Computed values

1. rock-salt RbF (Fm-3m): DFT-PBEsol isotropically averaged linear thermal expansion coefficient (TEC) at 300 K 34.63 ppm/K, macroscopic Grüneisen parameter at 300 K 1.661, Cp (300 K) 50.62 J/(mol K), entropy at 298.15 K 80.84 J/(mol K) [experimental value: linear thermal expansion coefficient = 27 10⁻⁶/K (rock-salt), Grüneisen parameter = 1.43, heat capacity = 50.7 J/(mol K) (298 K), standard entropy = 75.3 J/(mol K) (rock-salt, 298 K)]
2. CsCl-type IrAl: DFT (LDA) isotropically averaged linear thermal expansion coefficient (TEC) at 300 K 7.549 ppm/K, macroscopic Grüneisen parameter at 300 K 2.097, Cp (300 K) 45.34 J/(mol K), entropy at 298.15 K 54.12 J/(mol K)
3. face-centered cubic Tc: DFT-PBEsol isotropically averaged linear thermal expansion coefficient (TEC) at 300 K 8.061 ppm/K, macroscopic Grüneisen parameter at 300 K 2.712, Cp (300 K) 25.08 J/(mol K), entropy at 298.15 K 34.84 J/(mol K) [experimental value: Tc (P63/mmc): heat capacity = 23.8 J/(mol K) (298 K); Tc (hcp, P63/mmc): linear thermal expansion coefficient = 8.06 10⁻⁶/K]
4. V3W (Fm-3m): DFT-PBEsol isotropically averaged linear thermal expansion coefficient (TEC) at 300 K 6.828 ppm/K, macroscopic Grüneisen parameter at 300 K 1.608, Cp (300 K) 96.24 J/(mol K), entropy at 298.15 K 115.56 J/(mol K)
5. Sr3CaO4 (Pm-3m): PET-OMAD-S (machine-learned potential) isotropically averaged linear thermal expansion coefficient (TEC) at 300 K 18.69 ppm/K, macroscopic Grüneisen parameter at 300 K 2.297, Cp (300 K) 185.84 J/(mol K), entropy at 298.15 K 221.68 J/(mol K)
6. Ta3V (Fm-3m): PET-OMAD-S (machine-learned potential) isotropically averaged linear thermal expansion coefficient (TEC) at 300 K 8.369 ppm/K, macroscopic Grüneisen parameter at 300 K 1.780, Cp (300 K) 97.80 J/(mol K), entropy at 298.15 K 160.68 J/(mol K)
7. Sc2SeS (P4/mmm): DFT-PBEsol isotropically averaged linear thermal expansion coefficient (TEC) at 300 K 14.26 ppm/K, macroscopic Grüneisen parameter at 300 K 2.019, Cp (300 K) 96.20 J/(mol K), entropy at 298.15 K 123.28 J/(mol K)
8. cubic BAs (F-43m): DFT-PBEsol isotropically averaged linear thermal expansion coefficient (TEC) at 300 K 3.977 ppm/K, macroscopic Grüneisen parameter at 300 K 0.805, Cp (300 K) 34.38 J/(mol K), entropy at 298.15 K 31.52 J/(mol K) [experimental value: linear thermal expansion coefficient = 3.6 10⁻⁶/K (zinc blende, 300 K, single-crystal XRD plus neutron powder diffraction), Grüneisen parameter = 0.82 (295 K, from measured expansion), heat capacity = 32.382 J/(mol K) (298.15 K), standard entropy = 31.5 J/(mol K) (298 K)]
9. fcc Ca (Fm-3m), at 6 GPa: DFT-PBEsol (remark: doubtful: the smearing may have much effect on the result) isotropically averaged linear thermal expansion coefficient (TEC) at 300 K 8.039 ppm/K, macroscopic Grüneisen parameter at 300 K 0.667, Cp (300 K) 24.73 J/(mol K) [experimental value: Ca (Fm-3m) at ambient pressure: linear thermal expansion coefficient = 22 10⁻⁶/K (below 300 C), Grüneisen parameter = 1.09 (298 K, heat capacity taken from Debye model, expansion and bulk modulus); Ca (α, Fm-3m) at ambient pressure: heat capacity = 6.28 cal/(mol K) (298.16 K)]
10. B2 LuAu (Pm-3m): DFT-PBEsol isotropically averaged linear thermal expansion coefficient (TEC) at 300 K 12.54 ppm/K, macroscopic Grüneisen parameter at 300 K 2.070, Cp (300 K) 51.14 J/(mol K), entropy at 298.15 K 105.38 J/(mol K)
11. AlB2P3 (Imm2): DFT-PBE isotropically averaged linear thermal expansion coefficient (TEC) at 300 K 3.552 ppm/K, macroscopic Grüneisen parameter at 300 K 0.658, Cp (300 K) 105.12 J/(mol K), entropy at 298.15 K 85.26 J/(mol K)
12. hexagonal TiB2: DFT-PBEsol isotropically averaged linear thermal expansion coefficient (TEC) at 300 K 4.627 ppm/K, macroscopic Grüneisen parameter at 300 K 1.274, Cp (300 K) 43.65 J/(mol K), entropy at 298.15 K 26.913 J/(mol K) [experimental value: linear thermal expansion coefficient = 8.1 10⁻⁶/K (commercial ceramic), heat capacity = 42.9 J/(mol K) (polycrystal, 296 K, purity > 98%), standard entropy = 6.8 cal/(mol K) (298 K)]
13. Al3BP4 (P-43m): DFT-PBEsol isotropically averaged linear thermal expansion coefficient (TEC) at 300 K 3.386 ppm/K, macroscopic Grüneisen parameter at 300 K 0.560, Cp (300 K) 158.00 J/(mol K), entropy at 298.15 K 150.16 J/(mol K)
14. CsCl-type PdCa: DFT-PBEsol isotropically averaged linear thermal expansion coefficient (TEC) at 300 K 18.35 ppm/K, macroscopic Grüneisen parameter at 300 K 1.795, Cp (300 K) 50.08 J/(mol K), entropy at 298.15 K 84.04 J/(mol K)
15. antifluorite Na2S: DFT-PBE isotropically averaged linear thermal expansion coefficient (TEC) at 300 K 26.64 ppm/K, macroscopic Grüneisen parameter at 300 K 1.359, Cp (300 K) 73.05 J/(mol K), entropy at 298.15 K 97.47 J/(mol K) [experimental value: heat capacity = 83 J/(mol K), standard entropy = 23.5 cal/(mol K) (298 K)]
16. zinc-blende AlAs (F-43m): DFT-PBEsol isotropically averaged linear thermal expansion coefficient (TEC) at 300 K 3.914 ppm/K, macroscopic Grüneisen parameter at 300 K 0.531, Cp (300 K) 44.24 J/(mol K), entropy at 298.15 K 55.32 J/(mol K) [experimental value: linear thermal expansion coefficient = 5.2 10⁻⁶/K (300 K), Grüneisen parameter = 0.66 (high-temperature value, thermal expansion), heat capacity = 45.8 J/(mol K) (300 K), standard entropy = 60.2 J/(mol K) (cubic, 298 K)]
17. half-Heusler MgPdSb: DFT-PBEsol isotropically averaged linear thermal expansion coefficient (TEC) at 300 K 12.74 ppm/K, macroscopic Grüneisen parameter at 300 K 1.781, Cp (300 K) 73.32 J/(mol K), entropy at 298.15 K 106.53 J/(mol K)
18. NbFeAs (F-43m): PET-OMAD-S (machine-learned potential) isotropically averaged linear thermal expansion coefficient (TEC) at 300 K 6.738 ppm/K, macroscopic Grüneisen parameter at 300 K 1.454, Cp (300 K) 68.79 J/(mol K), entropy at 298.15 K 80.04 J/(mol K)
19. 3C-AlN: PET-OMAD-S (machine-learned potential) isotropically averaged linear thermal expansion coefficient (TEC) at 300 K 3.198 ppm/K, macroscopic Grüneisen parameter at 300 K 0.765, Cp (300 K) 30.90 J/(mol K), entropy at 298.15 K 21.16 J/(mol K) [experimental value: AlN (P63mc): heat capacity = 30 J/(mol K) (298 K); AlN (hexagonal, P63mc): standard entropy = 20.14 J/(mol K) (298 K); AlN (wurtzite, P63mc): linear thermal expansion coefficient = 4.3 10⁻⁶/K (ceramic, 298 to 673 K)]
20. KMgSb (P4/nmm): PET-OMAD-S (machine-learned potential) isotropically averaged linear thermal expansion coefficient (TEC) at 300 K 26.08 ppm/K, macroscopic Grüneisen parameter at 300 K 1.396, Cp (300 K) 74.25 J/(mol K), entropy at 298.15 K 119.49 J/(mol K)
21. YP (Fm-3m): PET-OMAD-S (machine-learned potential) isotropically averaged linear thermal expansion coefficient (TEC) at 300 K 10.52 ppm/K, macroscopic Grüneisen parameter at 300 K 1.689, Cp (300 K) 46.42 J/(mol K), entropy at 298.15 K 56.38 J/(mol K)
22. LuTiRu2 (Fm-3m): PET-OMAD-S (machine-learned potential) isotropically averaged linear thermal expansion coefficient (TEC) at 300 K 9.230 ppm/K, macroscopic Grüneisen parameter at 300 K 1.866, Cp (300 K) 96.28 J/(mol K), entropy at 298.15 K 135.76 J/(mol K)
23. rock-salt SrS, under 4 GPa pressure: DFT-PBEsol isotropically averaged linear thermal expansion coefficient (TEC) at 300 K 9.675 ppm/K, macroscopic Grüneisen parameter at 300 K 1.310, Cp (300 K) 47.26 J/(mol K), entropy at 298.15 K 63.68 J/(mol K) [experimental value: SrS (Fm-3m) at ambient pressure: heat capacity = 48.7 J/(mol K) (298 K), standard entropy = 17 cal/(mol K); SrS (rock salt, Fm-3m) at ambient pressure: linear thermal expansion coefficient = 14 10⁻⁶/K (298 K)]
24. Y3ScNi4Bi4 (P-43m): DFT-PBEsol isotropically averaged linear thermal expansion coefficient (TEC) at 300 K 11.41 ppm/K, macroscopic Grüneisen parameter at 300 K 1.691, Cp (300 K) 291.8 J/(mol K), entropy at 298.15 K 438.4 J/(mol K)